compound  space group  system  functional  remark  highest-frequency Γ mode without LO–TO splitting [1/cm]  expt.
Cu2SiS3  Cmc2_1  -  PBE0-1/3  without LO-TO splitting  587  -
Ca2LaNbO6  R3  -  DFT-r2SCAN  without LO-TO splitting  723  -
Zr3PdAu2Zn3  P-62m  -  DFT-PBEsol  without LO-TO splitting  215  -
BaGe4O9  P321  -  DFT-r2SCAN  without LO-TO splitting  901  -
YInF6  Fm-3m  -  DFT-r2SCAN  has imaginary modes; without LO-TO splitting  618  -
Tl2ZrBr6  C2/m  -  PET-MAD-S 1.6 (machine-learned potential)  without LO-TO splitting  221  -
Ag4CuAu3P4  I-42m  -  DFT-r2SCAN  without LO-TO splitting  309  -
MoWSe4  P-6m2  -  HSE06+D3(BJ)  without LO-TO splitting  377  -
CH5NO2  Pc  at 4 GPa  rVV10  without LO-TO splitting  3199  -
BaSc2Zn2  Cmmm  -  DFT-r2SCAN  without LO-TO splitting  224  -
TaV2Si6  C222  -  DFT-PBEsol  without LO-TO splitting  440  -
Nb5Fe  P4/mmm  +1.6% (001) biaxial strain, out-of-plane dimension fixed  DFT-HSE06  without LO-TO splitting  227  -
Ca2NiPtO6  P-3m1  -  DFT-PBEsol  without LO-TO splitting  682  -
δ-LiAlO2  -  -  DFT-PBEsol  without LO-TO splitting  638  -
Cd2Zn3S3Se2  Imm2  +1% (010) biaxial strain  DFT-r2SCAN  without LO-TO splitting  305  -
stannite Cu2CdSnS4  -  at p = 6 GPa  DFT-HSE06  without LO-TO splitting  390  -
IrPdGeSi  Pmn2_1  -  PET-OMat-S (machine-learned potential)  without LO-TO splitting  378  -
ordered RuGe0.2Si0.8  P4/mmm  -  SevenNet-l3i5 (machine-learned potential)  without LO-TO splitting  352  -
Na2TlPO4  I-42m  -  MACE-MPA-0 (machine-learned potential)  without LO-TO splitting  913  -
Sr2SiS4  P21/m  -  DFT-HSE06  without LO-TO splitting  554  -
Na5H4Cl  Immm  -  SevenNet-0 (machine-learned potential)  without LO-TO splitting  751  -
PbPdF4  I4/mcm  -  PBE0  without LO-TO splitting  502  -
double perovskite La2MgIrO6  -  -  DFT-r2SCAN  without LO-TO splitting  699  -
α-Ga4GeO8  C2/m  -  DFT-r2SCAN  without LO-TO splitting  821  -
Na2WO4  Fd-3m  -  DFT-r2SCAN  without LO-TO splitting  942  highest zone-centre phonon 925 cm⁻¹ (cubic spinel, powder, 300 K, Raman spectroscopy)
Ge2O  P-3m1  -  DFT-r2SCAN  without LO-TO splitting  231  -
Be2HgZnSe4  Cm  +1.8% shear strain between [100] and [010]  DFT-r2SCAN  without LO-TO splitting  511  -
HgGaSbTe  R3m  -  SG4  without LO-TO splitting  209  -
NaAlMo2O8  P-3m1  -  LC-ωPBE  without LO-TO splitting  1066  -
YAgAl  Imm2  -  DFT-HSE06  without LO-TO splitting  281  -
Cd5SnS5Se  Cm  -  PET-OMat-S+D3(BJ) (machine-learned potential)  without LO-TO splitting  304  -
RhZn2Al  I-4m2  -  DFT-PBEsol  without LO-TO splitting  298  -